DFT results

compound & symmetry & case & theory & remark & result & observed \\
\hline
Sc$_4$TcTl$_3$ & P4/mmm & - & r²SCAN & - & reflectance (λ = 450 nm) 54 %; reflectance (λ = 550 nm) 54 %; reflectance (λ = 633 nm) 52 %; reflectance (λ = 650 nm) 52 % & - \\
C$_{14}$H$_{14}$ClNO$_4$ & P-1 & - & r²SCAN+rVV10 & - & average Bader volume of C 8.6 Å³; average Bader volume of H 6.4 Å³; average Bader volume of O 14.6 Å³; average Bader volume of N 14.0 Å³; average Bader volume of Cl 30.0 Å³ & - \\
ScHf & P-6m2 & - & r²SCAN & - & spin polarization P of the electric current (P < 0 for minority spin) -17 %; ħω_p (minimum over directions) 3.44 eV; maximum plasma frequency over all directions 3.50 eV; product of bulk resistivity and electron mean free path 13.5 10⁻¹⁶ Ω m²; best-axis resistivity scaling figure of merit ρ$_0$ × λ 12.8 10⁻¹⁶ Ω m²; resistivity scaling figure of merit ρ$_0$ × λ (worst axis) 13.9 10⁻¹⁶ Ω m² & - \\
LaCoBN & P4/nmm & - & r²SCAN & - & modulus of elasticity in shear 78.3 GPa; elastic modulus (E) 204 GPa; negative ratio of transverse to axial strain 0.30; D$_{calc}$ 7.24 g/cm³; bulk modulus (K) 172 GPa; A^U 0.29 & - \\
ErAgSi & P-62m & holes & r²SCAN + SOC & The undoped crystal's own electrons and holes change the coefficient by 10 μV/K or more up to 10²¹ per cm³ at 300 K, up to 10²¹ at 600 K and up to 10²¹ at 900 K, and the second set's often at heavier doping and lower temperature too. Those values, of which some even have their sign reversed, hang on the overlap, and on giving electrons and holes the same relaxation time. r2SCAN can close a real gap. In the DFT code and without spin-orbit coupling, HSE06 gives these bands no gap & Seebeck coefficient S at T = 600 K and doping concentration 1e+18 cm⁻³ -15 μV/K; Seebeck coefficient S at T = 600 K and doping concentration 1e+19 cm⁻³ -14 μV/K; Seebeck coefficient S at T = 600 K and doping concentration 1e+20 cm⁻³ -10 μV/K; Seebeck coefficient S at T = 600 K and doping concentration 1e+21 cm⁻³ 44 μV/K & - \\
AgZn2GaSe4 & Cm & temperature: 300, grain: 20, mass of: Zn, mass: 112.4 & Boltzmann equation in r²SCAN+rVV10, with Zn's mass set to 112.4 & - & average lattice thermal conductivity at 300 K for a grain size of 20 nm (BTE, r2SCAN, atomic mass of one element modified) 0.74 W/m·K & - \\
Tl$_3$DyAs$_2$O$_6$ & P-3m1 & - & r²SCAN & - & formation energy per atom -1.71 eV/atom & - \\
YHf$_6$N$_9$ & R-3 & neutral V$_\text{N}$, N-rich growth conditions & PBEsol & - & E$_f$ 3.51 eV & - \\
Ti5NbC3 & C2/m & - & r²SCAN+DMFT at 600 K with a fixed double counting, paramagnetic & - & paramagnetic DMFT band gap 0.0 eV; m*/m$_{band}$ (DMFT) 1.14; DMFT electronic specific heat coefficient per formula unit 13.2 mJ/(mol K²); maximum root-mean-square z component of the instantaneous local moment in DMFT 1.70 μB; largest persistent on-site moment along one axis in the paramagnetic DMFT solution 0.10 μB & - \\
cubic CaO(100)/trigonal La$_2$O$_2$S(0001) stack & - & - & r²SCAN+rVV10 & - & ideal work of separation 1.01 J/m2; shortest interatomic distance across the interface 2.34 angstrom; interface dipole barrier -0.791 eV & - \\
SnPbGe$_4$ & Imm2 & - & vdW-DF-cx & - & formation energy per atom 0.13 eV/atom & - \\
Ba$_2$CuAu & Pmc2$_1$ & - & r²SCAN & - & reflectance (λ = 450 nm) 41 %; reflectance (λ = 550 nm) 54 %; reflectance (λ = 633 nm) 57 %; reflectance (λ = 650 nm) 57 % & - \\
orthorhombic Cu$_3$Sn(001)/trigonal SrZn$_2$P$_2$(10-11) stack & - & - & r²SCAN+rVV10 & - & shortest interatomic distance across the interface 2.49 angstrom; interface dipole barrier 0.86 eV & - \\
K14Cd9Tl21 & P-62m & - & r²SCAN & - & K 3p PDOS per atom integrated over occupied states 6.0; mean energy of the filled potassium 3p states measured from the Fermi level -15.75 eV; Cd 4d PDOS per atom integrated over occupied states 10; mean energy of the filled cadmium 4d states measured from the Fermi level -9.17 eV; Tl 6s PDOS per atom integrated over occupied states 1.6; mean energy of the filled thallium 6s states measured from the Fermi level -6.25 eV & - \\
MgCd$_3$Cl$_8$ & R-3m & - & r²SCAN+rVV10 & - & principal component of the electric field gradient at the magnesium site 0.21 ×10²¹ V/m²; EFG asymmetry parameter η at the Mg site 0.00; magnitude of C$_Q$(Mg) 1.00 MHz; Mg NQR frequency ν$_{NQR}$ (highest line) 0.301 MHz; principal component of the electric field gradient at the cadmium site 2.46 ×10²¹ V/m²; EFG asymmetry parameter η at the Cd site 0.18 & - \\
C20H18N4NiO6 & P-1 & - & r²SCAN+rVV10 & - & m$_e$* (9° from [110]) 6.5 m₀; effective electron mass at 9° to the ab-plane normal 16 m₀ & - \\
6H-RbMgF$_3$ & - & - & r²SCAN+U, scaled to measurement & - & r2SCAN+U-derived photon energy of Mn(II) emission 2.12 eV & - \\
WIr$_3$Al$_3$Si$_2$ & Cmmm & - & r²SCAN & - & D$_{calc}$ 12.25 g/cm³; E$_{hull}$ (compound itself excluded from the hull) 106 meV per atom; cohesive energy E$_c$ 6.18 eV/atom; electronic DOS g(E$_F$) 0.21 per eV per atom & - \\
Ca$_2$CrSbO$_6$ & C2/m & FM configuration & optB86b-vdW+U & - & net spin moment 0.30 μB per atom & Ca2CrSbO6 (P21/c): saturation moment per atom 0.236 μB (powder, 5 K, magnetometry) \\
Hf$_3$S$_2$SeTe$_3$ & R3 & under biaxial strain of -2% in the (0001) plane & optB88-vdW & - & electronic DOS in a window of about ±0.2 eV centered on the Fermi energy 0.229 states/eV per atom & - \\
Ni$_2$MnIn & Fm-3m & - & r²SCAN & - & average phonon frequency 166 cm^-1; Θ$_D$ from the first moment of the phonon DOS 318 K; zero-point vibrational energy 30.8 meV per atom; constant-volume specific heat capacity at 298 K 0.328 J g⁻¹ K⁻¹ & - \\
K2Na2AcO4 & C2/m & - & r²SCAN & - & net spin moment 0.11 μB per atom & - \\
HoTaO$_4$ & P2/c & - & r²SCAN & 4f levels left out & energy above hull (E$_{hull}$) 0.0 meV per atom; D$_{calc}$ 9.39 g/cm³; ΔH$_f$ (incl. SOC) -3.575 eV/atom & - \\
LaYO$_2$H$_2$ & P-4m2 & 2/2 superlattice & HSE06 & - & calculated electronic band gap 4.41 eV & - \\